{"compound": "C₁₀H₁₄O₄Ni", "space_group": "P-1", "method": "DFT-PBEsol", "calculated smallest direct gap [eV]": 1.366}
{"compound": "RbNaAsH", "space_group": "P3m1", "system": "with the lattice vectors of CsNaAsH", "method": "hybrid DFT (HSE06)", "calculated smallest direct gap [eV]": 1.408}
{"compound": "I₂Br", "space_group": "C2", "system": "+3% [010] uniaxial strain", "method": "HSE12s+SOC", "calculated smallest direct gap [eV]": 2.120}
{"compound": "RbLi₂F₃", "space_group": "Immm", "method": "hybrid DFT (HSE06)", "calculated smallest direct gap [eV]": 9.621}
{"compound": "BiOF", "space_group": "R-3m", "system": "+1.5% shear strain between [1-100] and [0001]", "method": "r2SCANh", "calculated smallest direct gap [eV]": 4.434, "observed": "unstrained BiOF (P4/nmm): band gap = 3.64 eV"}
{"compound": "AlH3", "space_group": "Immm", "method": "rev-vdW-DF2", "calculated smallest direct gap [eV]": 2.146, "observed": "AlH3 (R-3c): optical gap = 3.72 eV (powder, UV-vis diffuse reflectance absorption edge)"}
{"compound": "Al₅C₃N", "space_group": "P6₃mc", "method": "rev-vdW-DF2", "calculated smallest direct gap [eV]": 1.690}
{"compound": "YTaN₂O", "space_group": "P4mm", "system": "pressurized to 10 GPa", "method": "TPSSh", "calculated smallest direct gap [eV]": 1.857, "observed": "YTaN2O (alloy, Pnma) at ambient pressure: band gap = 2.1 eV (diffuse reflectance)"}
{"compound": "InSb₃N₂As₂", "space_group": "P3m1", "method": "r2SCAN-L", "calculated smallest direct gap [eV]": 0.621}
{"compound": "ordered In₀.₂Ga₀.₈Sb", "space_group": "Imm2", "system": "(100) surface plane, 8.8 Å thick layer", "method": "hybrid DFT (HSE06)", "calculated smallest direct gap [eV]": 1.200}
{"compound": "Na2HgSiS2Se2", "space_group": "C2", "method": "hybrid DFT (HSE06)", "calculated smallest direct gap [eV]": 2.491}
{"compound": "CIN", "space_group": "R3m", "system": "at 1 GPa", "method": "rVV10", "calculated smallest direct gap [eV]": 4.036}
{"compound": "C10H6S2", "space_group": "P-1", "system": "at 1 GPa", "method": "HSE06+D3(BJ)", "calculated smallest direct gap [eV]": 3.023}
{"compound": "ordered Ga₀.₂Al₀.₈As₀.₈Sb₀.₂", "space_group": "I-4m2", "method": "hybrid DFT (HSE06)", "calculated smallest direct gap [eV]": 1.662}
{"compound": "C5OsSe5", "space_group": "C2/c", "method": "r2SCAN0", "calculated smallest direct gap [eV]": 2.700}
{"compound": "yttria (Y₂O₃)", "space_group": "Pbca", "method": "rev-vdW-DF2", "calculated smallest direct gap [eV]": 4.580, "observed": "Y2O3 (cubic, Ia-3): band gap = 5.6 eV"}